CdKSb (space group P63/mmc, no. 194) | DFT (r2SCAN) | formation energy from the elements -0.52 eV/atom
InAuPdSb (space group P3m1) | DFT (LDA) | average DOS within approximately ±0.2 eV of the Fermi level 0.362 states/eV per atom | Fermi-surface average of vF 8.263 10⁵ m/s
perovskite-type Rh3LuB | r2SCAN+rVV10 | calculated VBM–CBM gap 0.00 eV
MoBO4 (space group I41/amd, no. 141) | r2SCAN+U | largest site-resolved magnetic moment 0.58 μ_B | μ0M 0.00 T | magnetic energy difference ΔE = E_other − EFM (lowest-energy other order) -44 meV per magnetic atom
PbAgNa2F5 (space group Cmc21, no. 36) | DFT (r2SCAN) | calculated smallest valence-to-conduction band separation at the same k-point 2.98 eV
GaNb2C MAX phase | DFT (LDA) | average DOS within approximately ±0.2 eV of the Fermi level 0.431 states/eV per atom
MgSiN2 (space group R-3m, no. 166), (11-20) facet, film thickness 7.1 Å | DFT-PBEsol | surface energy σ 2.58 J m-2
I-WCu2S4, compare: mixture | RPBE | electronic band gap from the Hammer–Hansen–Nørskov (RPBE) functional 1.53 eV; vs experiment: optical gap 2.1 eV (roughly, at an unstated temperature, by diffuse reflectance, on a powder)
SnMg4Ge (space group P4/mmm, no. 123) | DFT-PBEsol | cell volume per atom 23.4 Å3/atom
MoTaN2 (space group Imm2, no. 44) | SevenNet-0 (machine-learned potential) | min. optical phonon freq. at Γ (imag. as negative) 122.4 1/cm
Hg3Li5 (space group P63/mcm, no. 193) | DFT-PBEsol | formation energy from the elements -0.33 eV/atom
RhBa (space group Pnma, no. 62) | DFT (r2SCAN) | density ρ 6.62 g/cm³ | energy relative to competing phases 5 meV/atom | E_coh per atom 3.95 eV/atom | density of states at the Fermi level 0.44 per eV per atom
OsTaY (space group P4/nmm, no. 129) | DFT-PBE | density ρ 11.40 g/cm³ | E_coh per atom 7.14 eV/atom | density of states at the Fermi level 1.22 per eV per atom
NaCuHfSe3 (space group Pnma) | r2SCAN+rVV10 | cell volume per atom 21.7 Å3/atom; vs experiment: volume 22.00 Å³/atom (diffraction)
Ag2S (space group Cmcm, no. 63) | an optimally tuned hybrid with spin-orbit coupling | calculated VBM–CBM gap 1.78 eV; vs experiment: Ag2S (monoclinic, P21/c): band gap 1.0 eV
ScSi2TaO8 (space group I-4m2, no. 119), +1% [001] uniaxial strain | hybrid DFT (HSE06) | calculated smallest direct gap 5.460 eV
Ba2PbHfO6 (space group R-3), start: r²SCAN | GW (G0W0@r2SCAN) | calculated VBM–CBM gap 4.20 eV
WTa3BC3 (space group Cmcm, no. 63), wavelength: 633, thickness: 10 | r2SCAN+rVV10 | flat-surface absorptance averaged over the solar spectrum 40 % | visible light transmittance of a 10 nm thick film 37 % | spectral bandwidth of optical hyperbolicity 0.13 eV
ThLi2Se3 (space group C2/m, no. 12) | r2SCAN with spin-orbit coupling | r²SCAN band gap including spin–orbit coupling 2.39 eV
CuPbO2Br (space group Cmcm, no. 63) | r2SCANh | calculated VBM–CBM gap 1.47 eV
GaPN2 (space group P21, no. 4) | AMSET (r2SCAN's bands fitted to HSE06's, with spin-orbit coupling) | AMSET-calculated hole mobility μh at room temperature 161 cm2/V·s | Seebeck coefficient calculated with AMSET at room temperature and a hole concentration of 10¹⁹ cm⁻³ 215 μV/K | σ (p = 10¹⁹ cm⁻³, 300 K, AMSET) 119 S/cm | AMSET hole mobility along the second-best axis at room temperature 63 cm2/V·s | hole mobility at p = 10¹⁹ cm⁻³ and 300 K (AMSET) 74 cm2/V·s | polar optical phonon scattering rate of holes in the pure crystal at room temperature 20.9 per ps
chalcopyrite GaLiTe2 | DFT-PBEsol | second-order elastic constant C44 18.40 GPa | Voigt-Reuss-Hill Poisson ratio ν_VRH 0.316 | aggregate compressional wave velocity VP 3.132 km/s | polycrystalline shear wave velocity 1.626 km/s | θD from the mean sound velocity 175.6 K
InP, +2% [111] uniaxial strain | PET-OMat-S+D3(BJ) (machine-learned potential) | min. optical phonon freq. at Γ (imag. as negative) 290.1 1/cm
Ba2BiAt (space group R-3m) | the RPA on the volume (on PBEsol's orbitals) | V_RPA 46.76 Å3/atom